Computed values

## BaPr2Sc2O7 (P42/mnm), Sc vacancy
HSE06 results
remark: further charges may be stable; 4f levels left out
(2+/3+) CTL above the VBM: 0.46 eV
(2+/3+) CTL below the CBM: 4.72 eV
(+/2+) CTL above the VBM: 0.58 eV
(+/2+) CTL below the CBM: 4.60 eV
(-/+) CTL above the VBM: 1.35 eV
(-/+) CTL below the CBM: 3.83 eV

## LaMnSiN (P4/nmm)
HSE06 results
calculated band gap: 0.00 eV

## Ti<sub>2</sub>CS MAX phase
r2SCAN results
remark: metallic, and in good metals electrons carry most of the heat
ratio of bulk modulus to shear modulus: 1.34
longitudinal wave velocity: 8.99 km/s
v<sub>t</sub>: 5.50 km/s
average sound speed v<sub>avg</sub>: 6.07 km/s
Debye temp.: 780 K
theoretical minimum κ<sub>L</sub>: 2.1 W/(m K)
measured: longitudinal speed of sound = 8180 m/s (polycrystal), transverse speed of sound = 5.2 km/s (hexagonal 211 MAX phase, ceramic, 300 K, ultrasonic echo-pulse), Debye temperature = 745 K (hexagonal 211 MAX phase, ceramic, 300 K, from elastic constants, ultrasonic time-of-flight)

## Ca<sub>2</sub>PaScBi<sub>4</sub> (P2/m, no. 10)
r2SCAN+rVV10 results
electron m* at 5° relative to [101]: 0.70 m_0
electron effective mass m<sub>e</sub>* along the b direction: 0.75 m_0
electron m* at 6° relative to [10−1]: 3.1 m_0

## ordered In<sub>0.75</sub>Ga<sub>0.25</sub>Sb<sub>0.5</sub>As<sub>1.5</sub> (P3m1, no. 156), fixed In<sub>3</sub>GaAl<sub>2</sub>As<sub>6</sub> cell
PBEsol results
remark: without LO-TO splitting
highest Γ-point phonon frequency: 275 1/cm

## ZrFe<sub>4</sub>Ga (F-43m, no. 216)
r2SCAN results
nearest-neighbour spacing d(Fe–Fe): 2.44 Å
nearest-neighbour bond length d(Fe–Ga): 2.86 Å
nearest-neighbour bond length d(Zr–Fe): 2.86 Å

## ordered TlTe<sub>0.5</sub>S<sub>1.5</sub> (Pnma, no. 62)
r2SCAN+rVV10 results
ratio of bulk modulus to shear modulus: 2.51
longitudinal wave velocity: 2.37 km/s
v<sub>t</sub>: 1.21 km/s
average sound speed v<sub>avg</sub>: 1.35 km/s
Debye temp.: 134 K
theoretical minimum κ<sub>L</sub>: 0.29 W/(m K)

## Sc<sub>3</sub>As<sub>5</sub>O<sub>12</sub> (I-43m, no. 217)
r2SCAN results
bulk elastic modulus: 86 GPa

## ThTiO<sub>4</sub> (I4<sub>1</sub>/amd, no. 141)
r2SCAN results
energy above hull (E<sub>hull</sub>): 33 meV atom⁻¹
cohesive energy per atom: 7.39 eV per atom
ρ: 6.38 g/cc
SOC-corrected formation energy: -3.727 eV per atom

## Y2CuAl7 (P4mm)
r2SCAN results
volume per atom: 18.9 A^3/atom

## Zr<sub>2</sub>GaSb<sub>3</sub> (P-4m2, no. 115)
r2SCAN results
a-axis lattice constant: 3.933 Å
unit-cell parameter c: 8.769 Å
ρ: 7.559 g/cc
average nearest-neighbour interatomic distance: 2.916 Å

## NaY(SeO3)2 (Pna21)
r2SCAN with spin–orbit coupling results
bandgap (r2SCAN, SOC included): 4.70 eV